Simulation summary

PbSnTe2 (No. 166) by r2SCAN+rVV10 => calculated lowest direct bandgap 0.53 eV
Na2NiF6 (No. 150) by r2SCAN+U => calculated lowest direct bandgap 2.93 eV
demicheleite-(I) (BiSI) by HSE06 hybrid DFT => calculated lowest direct bandgap 2.43 eV; vs measured: smallest direct gap 1.63 eV (room-temperature photoluminescence peak)
MgThSe3 (No. 62) by HSE06 hybrid DFT => calculated lowest direct bandgap 2.41 eV
As3S6Br (P1) by r2SCAN+D4 => calculated lowest direct bandgap 1.81 eV
BaSr2B2N4 (No. 139) by HSE06 hybrid DFT => calculated lowest direct bandgap 3.08 eV
B2 MgO by HSE06 hybrid DFT => calculated lowest direct bandgap 5.34 eV, ρ_calc 3.72 g/cm^3, energy relative to competing phases 801 meV per atom; vs measured: MgO (periclase, Fm-3m): density 3.58 g/cm³ (298 K); MgO (rock-salt, Fm-3m): band gap 7.8 eV (approximate)
PaF4 (No. 198) by r2SCAN meta-GGA => calculated lowest direct bandgap 1.10 eV
NdGdO3 (No. 36) by HSE06 hybrid DFT (remark: 4f levels left out) => calculated lowest direct bandgap 4.45 eV
ScAl4CON3 (No. 160) by HSE06 hybrid DFT => calculated lowest direct bandgap 3.35 eV
RaBaTi2Se6 (No. 156) by HSEsol => calculated lowest direct bandgap 0.29 eV, ρ_calc 6.00 g/cm^3, energy relative to competing phases -2 meV per atom
Na3BiZnS4 (No. 160) by HSE06 hybrid DFT => calculated lowest direct bandgap 2.16 eV